HfSiTe (space group P4/nmm) was studied in DFT (r2SCAN), where its volume equals 23.0 Å³/atom. In experiments on it, the volume is 21.84 Å³/atom (diffraction).
Na2 O7 Sr1 Ta2 (space group I4/mmm, no. 139) was studied in DFT (r2SCAN), where its mean electron effective mass equals 0.47 m_e.
Al1 Cu1 Hg2 Se4 (space group I-4, no. 82) was studied in DFT (r2SCAN), where its formation energy equals -0.51 eV/atom.
Within HSE06 + spin-orbit coupling, conduction electrons in Mg3 Se2 Te1 (space group Cc, no. 9) is found to have a Seebeck coefficient at 900 K (doping 1e+18 per cm³) of -440 μV/K, a Seebeck coefficient at 900 K (doping 1e+19 per cm³) of -250 μV/K and a Seebeck coefficient at 900 K (doping 1e+20 per cm³) of -119 μV/K.
Within AMSET without the carriers' screening of phonons (r²SCAN's bands fitted to HSE06's, with spin-orbit coupling), CdBe4Te5 (space group I-4) (temperature: 900, bands: hse06, carriers: electrons, doping: 19) is found to have a mobility of electrons at 900 K by AMSET of 28 cm²/(V s), a mobility of electrons at 900 K by AMSET along the second-best axis of 26 cm²/(V s), a share of polar phonons in the pure crystal's scattering of electrons at 900 K of 88 %, a rate at which polar phonons scatter electrons in the pure crystal at 900 K of 106.1 per ps, a mobility with 10¹⁹ electrons per cm³ at 900 K by AMSET of 22 cm²/(V s) and a conductivity with 10¹⁹ electrons per cm³ at 900 K by AMSET of 36 S/cm.
As1 Be3 H3 Sb2 Sr3 (space group R3, no. 146) was studied in r²SCAN+D3(BJ)-ATM (remark: doubtful: it includes the strain energy of another functional's geometry), where its energy of mixing from SrBeAsH and SrBeSbH in the P3m1 structure equals 7.085 meV/atom.
Within r²SCAN+rVV10, Ag1 Te4 Y5 (space group I4/m, no. 87) is found to have a width of hyperbolic range of 0.00 eV and a mean interband ε2 from 800 to 2500 nm of 26.
Co1 Cu2 Te3 (space group C2/m, no. 12) was studied in DFT (r2SCAN), where its calculated band gap with spin-orbit coupling equals 0.00 eV.
Fe5 Ga3 (space group Cmmm, no. 65) was studied in DFT (r2SCAN), where its plasma frequency equals 5.38 eV, its rms Fermi velocity equals 6.27 ×10⁵ m/s, its resistivity times mean free path equals 12.9 ×10⁻¹⁶ Ω m², its lowest plasma frequency equals 5.25 eV, its highest plasma frequency equals 5.48 eV and its resistivity times mean free path along best axis equals 12.4 ×10⁻¹⁶ Ω m².
Within r²SCAN+rVV10, Bi4 Sb3 Te1 (space group Pm, no. 6) is found to have a shear modulus of 14.4 GPa, a Young's modulus of 38.6 GPa, a Poisson ratio of 0.34, a density of 8.47 g/cm³, a hydrostatic bulk modulus of 39.1 GPa and a universal anisotropy index of 6.5.
Within DFT (r2SCAN), CrB-type SrSi (space group Cmcm) is found to have a nearest neighbours (Si–Si) of 2.49 Å and a nearest neighbours (Sr–Si) of 3.26 Å.
Within r²SCAN shifted to the HSE06 gap, Ca1 O8 Ru2 Sr1 (space group P-3m1, no. 164) is found to have a refractive index at long wavelengths of 1.97, an electronic permittivity of 3.88, a refractive index at 589 nm of 2.09, a birefringence at long wavelengths of 0.043, a birefringence at 589 nm of 0.101 and an onset of direct absorption at 1 per μm of 2.62 eV.
F substituting for Se (F_{Se}) in In3 Sc3 Se8 Zr1 (space group R-3m, no. 166) (Wyckoff 6c, x = 0, y = 0, z = 0.23) was studied in r²SCAN+rVV10 with HSE06 band edges, where its transition level above valence band (+1/0) equals 0.28 eV and its transition level below conduction band (+1/0) equals 0.01 eV.
Within GW (G0W0 from r²SCAN), Ge1 In2 O6 Zn1 (space group R3, no. 146) (uniaxial [0001] strain of -1.6%) is found to have a calculated band gap of 3.37 eV.
amorphous Ge29Si30Se22S19 was studied in r²SCAN+rVV10 (remark: a learned potential made the glass), where its electronic dielectric constant equals 9.32 and its static dielectric constant equals 12.3.
Within MACE-MPA-0 (machine-learned potential), C1 Hf1 N2 Zr3 (space group Imm2, no. 44) is found to have a bulk modulus of 207 GPa.
Within DFT (r2SCAN), Mg4 Sn3 (space group Immm, no. 71) (remark: metallic, and in good metals electrons carry most of the heat) is found to have a bulk over shear modulus of 4.23, a longitudinal sound speed of 3.75 km/s, a transverse sound speed of 1.59 km/s, a mean sound speed of 1.80 km/s, a Debye temperature of 187 K and a minimum lattice thermal conductivity of 0.47 W/(m K).
Within DFT (r2SCAN), Ba3 Cu2 F2 O4 (space group I4/mmm, no. 139) is found to have a shear modulus of 45.2 GPa, a Young's modulus of 117 GPa, a Poisson ratio of 0.29, a density of 6.19 g/cm³, a hydrostatic bulk modulus of 93.1 GPa and a universal anisotropy index of 0.57.
Within r²SCAN shifted to the HSE06 gap, Ca7 N9 Si2 Ta1 (space group P21/m, no. 11) is found to have an onset of direct absorption at 1 per μm of 3.32 eV, a calculated onset above band gap of 0.01 eV, an onset of direct absorption at 10 per μm of 4.08 eV, a direct absorption at 589 nm of 0.00 per μm and an efficiency of an ideal solar cell 0.5 μm thick by direct absorption of 2.1 %.
Ag1 Ge2 Na5 S7 (space group C2/c, no. 15) was studied in r²SCAN + spin-orbit coupling, where its valence spin splitting equals 0.00 meV, its valence spin splitting coefficient α equals 0.00 eV Å, its conduction spin splitting equals 0.00 meV and its conduction spin splitting coefficient α equals 0.00 eV Å.
O12 Se2 Tl1 V3 (space group P63, no. 173) was studied in r²SCAN+rVV10, where its gap slope with pressure equals -10.7 meV/GPa, its calculated gap slope with log volume equals 0.43 eV, its calculated least direct gap slope with log volume equals 0.39 eV and its hydrostatic bulk modulus equals 39.8 GPa.
Cl6 Cs2 Li1 Tl1 (space group Fm-3m, no. 225) ((001) plane strained biaxially by +1.5%) was studied in DFT (r2SCAN), where its calculated band gap equals 2.01 eV.
As1 Ba1 P1 Rh2 (space group I4mm, no. 107) was studied in PET-OMAD-S (machine-learned potential), where its formation energy equals -0.93 eV/atom.
Within DFT (r2SCAN), Ag1 As1 Sr1 (space group P63/mmc, no. 194) (temp. 300 K) is found to have a lattice thermal conductivity (a) of 2.7 W/(m K), a lattice thermal conductivity (b) of 2.7 W/(m K) and a lattice thermal conductivity (c) of 2.1 W/(m K).
LaAu5Ge2 (space group Immm) was studied in DFT (r2SCAN), where its quadrupole coupling size (Ge) equals 24.7 MHz and its highest NQR line (Ge) equals 3.93 MHz.
Within r²SCAN+U, As2 Fe1 O6 (space group C2/m, no. 12) is found to have a net magnetic moment of 0.00 μB/atom.
Cl6 Ge1 Sn1 Tl2 (space group Cm, no. 8) was studied in r²SCAN+rVV10, where its formation energy equals -1.11 eV/atom.
CoAl3O6 (space group R3) (temperature: 300, grain: 20) was studied in r²SCAN+U, where its lattice thermal conductivity in its best direction at 300 K by the Boltzmann equation in r2SCAN+U equals 37.45 W/(m K), its mean lattice thermal conductivity with one isotope of each element at 300 K by the Boltzmann equation in r2SCAN+U equals 35.58 W/(m K), its share of the heat-carrying phonons' scattering that is by four-phonon collisions at 300 K by the Boltzmann equation in r2SCAN+U equals 2.0 %, its free path beyond which half of the heat is carried at 300 K by the Boltzmann equation in r2SCAN+U equals 73.6 nm, its lattice thermal conductivity along a at 300 K by the Boltzmann equation in r2SCAN+U equals 34.59 W/(m K) and its lattice thermal conductivity along b at 300 K by the Boltzmann equation in r2SCAN+U equals 34.59 W/(m K).
Bi3 S6 Sc1 (space group R-3, no. 148) was studied in HSE06 + spin-orbit coupling, where its undoped Seebeck coefficient (900 K) equals 88 μV/K.
Al1 Cu3 (space group Pmmm, no. 47) was studied in DFT (r2SCAN), where its absorption of a small sphere in water (400 to 700 nm) equals 24 μm²/μm³ and its absorption of a small sphere in water (700 to 1350 nm) equals 1.8 μm²/μm³.
Within GW (G0W0 from PBEsol), Nb substituting for Ag (Nb_{Ag}) (site 2 of 2) in Ag3 As1 S4 (space group Pmn21, no. 31) (1 in every 12 substituted) is found to have a calculated gap between filled and empty levels of 0.516 eV.
Within r²SCAN+rVV10, Ba5Al4Bi5 (space group P4nc) is found to have a mean Bader basin volume (Ba) of 29.9 Å³, a mean Bader basin volume (Al) of 21.6 Å³ and a mean Bader basin volume (Bi) of 49.4 Å³.